DFT results

crystal & space group & system & theory & remark & result & experiment \\
\hline
tetragonal Cr1 O6 Rh2 & P4$_2$/mnm & - & r2SCAN & - & logarithmic volume derivative of the magnetic moment 1.93; bulk modulus −V(∂P/∂V) 250 GPa & - \\
VRhZn & P4/nmm & -3% biaxial strain in the (001) plane, other dimensions held & r2SCAN & - & computed band gap 0.00 eV & - \\
huntite-type neodymium ferroborate(10$\bar{1}$1) & - & top layer O, then O and Fe, from the bulk band edges & r2SCAN+U & 4f levels left out & surface ionization energy 7.39 eV & - \\
GaS & R-3m & -2% uniaxial strain along [11-20] & LDA & - & average volume per atom 20.3 Å³/atom & unstrained GaS (P63/mmc): volume = 21.57 Å³/atom (diffraction) \\
triclinic H$_4$CdCN$_2$OCl$_2$ & P$\bar{1}$ & Se replacing Cl (SeCl) (2-fold site), substitution level 1/8 & r2SCAN+rVV10 & - & total magnetization of the cell 1 Bohr magnetons; max. atomic spin moment m$_s$ 0.476 Bohr magnetons & - \\
rhombohedral Ni1 O3 Pt1 & R$\bar{3}$ & - & r2SCAN+U and HSE06 & - & static dielectric constant κ 9.4 & - \\
TiTaRh6 & P4/mmm & - & r2SCAN & - & DOS at the Fermi level 0.56 per eV per atom & - \\
monoclinic Bi1 Mg1 Rb1 Se3 & P2$_1$/m & - & r2SCAN+rVV10 & - & formation enthalpy -1.07 eV atom⁻¹ & - \\